Calculated properties

formula & symmetry & system & functional & remark & enthalpy of formation [eV atom⁻¹] & experimental value \\
\hline
YRhIn & P-62m & - & r2SCAN+rVV10 & - & -0.83 & - \\
SmNi2Ge2 & I4/mmm & - & DFT-r2SCAN & - & -0.73 & - \\
CsNaTiSe$_{3}$ & Cmcm, no. 63 & - & r2SCAN+rVV10 & - & -1.42 & - \\
CsNbB$_{2}$O$_{6}$ & Pmn2$_{1}$, no. 31 & - & DFT-PBE & - & -2.52 & - \\
Cs$_{5}$I$_{4}$Br & I4/m, no. 87 & - & r2SCAN+rVV10 & - & -1.81 & - \\
SrNiCuGe$_{2}$ & I$\bar{4}$m2, no. 119 & - & DFT-r2SCAN & - & -0.44 & - \\
CNCl$_{3}$ & Pnma, no. 62 & - & r2SCAN+D4 & - & 0.04 & - \\
PbPdF$_{4}$ & P4$_{2}$/mmc, no. 131 & - & DFT-r2SCAN & - & -1.92 & - \\
Al$_{2}$SnTe$_{4}$ & I4, no. 79 & - & r2SCAN+rVV10 & - & -0.42 & - \\
KBaFe$_{4}$O$_{8}$ & R3, no. 146 & - & DFT-r2SCAN & - & -1.85 & - \\
stibnite diantimony trisulfide & Pnma, no. 62 & - & r2SCAN+D4 & - & -0.32 & formation enthalpy -151.4 kJ/mol, or -0.3138 eV/atom (stibnite, 298.15 K) \\
LaPt2Si & I41/amd & - & DFT-r2SCAN & - & -1.23 & - \\
Li4Rh2ZnPb & I-42d & - & DFT-PBE & - & -0.30 & - \\
CsLiAu$_{2}$S$_{2}$ & Cmme, no. 67 & - & r2SCAN+rVV10 & - & -0.77 & - \\
Dy2RhHg & Fm-3m & - & DFT-r2SCAN & - & -0.69 & - \\
LiMgTi$_{2}$N & P3m1, no. 156 & - & DFT-PBEsol & - & -0.78 & - \\
EuMoO4Cl & P-1 & - & DFT-r2SCAN & - & -2.49 & - \\
KLiGeF$_{6}$ & P312, no. 149 & - & HSEsol & - & -2.91 & - \\
La$_{3}$Cu$_{3}$P$_{4}$ & I$\bar{4}$3d, no. 220 & - & DFT-r2SCAN & - & -0.99 & - \\
Ba$_{2}$PdWO$_{6}$ & I4/mmm, no. 139 & NSP calculation & DFT-r2SCAN & - & -2.41 & - \\
Ta3Se4 & C2/m & - & r2SCAN+SOC & doubtful: it includes the strain energy of another functional's geometry & -0.75 & - \\
cubic BaZrO3 & Pm-3m & - & DFT-r2SCAN & - & -3.60 & formation enthalpy -1780 kJ/mol, or -3.68 eV/atom (cubic perovskite, powder, 298.15 K, emf third-law analysis combined with binary oxide data) \\
RbK5Na4Lu14O26 & Pm & - & r2SCANh & - & -3.17 & - \\
BaNi3V2O8(OH)2 & R-3m & - & r2SCAN+U & - & -2.01 & - \\